According to HSE12s, ScLaO3 (P21/m) has a theoretical bandgap of 5.51 eV. Experimentally, ScLaO3 (Pnma) has a band gap of 6.0 eV (onset of optical conductivity).
According to DFT-r2SCAN, Ir4NiCa2Ge3 (P-4m2) has a Ge 4p orbital occupancy per atom of 3.0 and a Ge 4p-band center vs. EF (occupied states) of -4.13 eV.
According to r²SCAN+rVV10, BaDyCuTe3 (Cmcm) (at 300 K) has a median vg of heat-carrying phonons along the κ_max direction of 1.4 km/s and a median heat-carrier lifetime in the most thermally conductive direction of 12 ps.
At the r²SCAN+rVV10 level, C6H8Cl2CuN2 (C2/m) shows a N 2p orbital occupancy per atom of 3.5, a band center ε_2p − E_VBM of occupied N states of -5.40 eV, a H 1s orbital occupancy per atom of 0.7, a band center ε_1s − E_VBM of occupied H states of -5.54 eV, a Cu 3d orbital occupancy per atom of 9.3 and a band center ε_3d − E_VBM of occupied Cu states of -2.15 eV.
According to DFT-r2SCAN, Ni2TiMg3 (Fd-3m) has a net spin moment of 0.00 μB per atom.
According to DFT-r2SCAN, AgYO3 (Pbcm) has an energy above the hull (EAH) of 29 meV/atom, a cohesive energy (E_coh) of 5.10 eV atom⁻¹ and a density ρ of 6.16 g/cm3.
At the r²SCAN+rVV10 level, LaMnInS3 (P21/m) shows an E_form of -1.48 eV atom⁻¹.
According to DFT-HSE06, Ga2S2Se (Cc) has a theoretical min. direct gap of 2.791 eV.
According to DFT-r2SCAN, a single hafnium impurity atom in B2 AlNi (remark: it replaces Al) has a solution energy referenced to the solute chemical potential at saturation of 0.72 eV and a volume difference relative to the pure host of 9.5 Å³ per solute atom.
At the DFT-HSE06 level, Sn on Bi's site in LuBiO3 (Pnma) shows a (-/+) transition level above the valence band of 2.14 eV and a (-/+) transition level below the conduction band of 1.82 eV.
At the DFT-r2SCAN level, RhNiMgSc (P4mm) shows a PDOS(EF) of scandium 3d orbitals per eV per atom of Sc of 0.31, a PDOS(EF) of nickel 3d orbitals per eV per atom of Ni of 0.20 and a PDOS(EF) of rhodium 4d orbitals per eV per atom of Rh of 0.21.
According to r²SCAN+rVV10, strontium tungstate (001) deposited on copper vanadium selenide (100) has an ideal work of separation (W_sep) of 0.475 J/m^2, a minimum atom–atom distance between film and substrate of 2.02 Å and a dipole potential step across the interface of -0.0736 eV.
At the DFT-HSE06 level, Ru2Gd (Fd-3m) (remark: not the ground state; without LO-TO splitting) shows a highest Γ-point phonon frequency of 245 cm⁻¹.
According to r²SCAN+rVV10, K5RbO2Cl2 (Amm2) has an electron density-of-states effective mass of 0.43 mₑ, an effective density of states in the conduction band at 300 K of 7e+18 per cm³, a spacing of the two lowest CBs of 1.78 eV, a mh* of 1.9 mₑ, a m*_DOS,h of 3.8 mₑ and a Nv at 300 K of 1.8e+20 per cm³.
At the r²SCAN+rVV10 level, Sb2O5C (Cm) shows a ⟨V_Bader⟩(Sb) of 19.4 Å³, a ⟨V_Bader⟩(C) of 3.4 Å³ and a ⟨V_Bader⟩(O) of 14.1 Å³.
According to DFT-HSE06, VBaNaF6 (P312) has a theoretical direct band gap of 3.75 eV.
According to AM05, Ni5GeSn (P4/mmm) has an E_form of -0.23 eV atom⁻¹.
At the r²SCAN+D3(BJ) level, an ultrathin sheet of PtSn4S10 (C2/m) (thickness of 2 layers) shows a cleavage energy of 0.31 J/m^2.
At the dielectric-dependent PBE0 level, the a-Al0.6Ga0.4O1.5/ML molybdenum disulfide insulator-semiconductor interface (remark: a learned potential made the glass; this method failed its lab check) shows a theoretical Eg,ins of 6.086 eV.
At the PBEsol+DMFT level, Mn_Sb in SnSb2Te4 (R-3m) (1 out of 8) shows a max. long-lived d moment (PM state) of 4.753 μ_B and a largest instantaneous d-shell magnetic moment of 4.782 μ_B.
According to r²SCAN with spin–orbit coupling, Ca2KRbSb2 (P4mm) has a valence-band spin splitting Δv of 11 meV and an energy separation of the spin-split conduction bands of 0.00 meV.
According to r²SCAN+rVV10, NaK2BP2 (C2/m) (evaluated at temperature T = 300 K) has a phonon thermal conductivity along the a axis of 0.82 W/(m·K) and a phonon thermal conductivity parallel to c of 1.1 W/(m·K).
According to DFT-r2SCAN, a (010)-oriented Zn3Rb2S4 surface (Ibam) (Zn-terminated, with 2 S beneath, from the bulk band edges) has a surface ionisation energy of 5.42 eV.
At the r²SCAN with HSE06 band edges level, a film of CdIr on a-HfSiO4 (remark: a learned potential made the glass; doubtful) shows a barrier height ΦBp of 4.575 eV.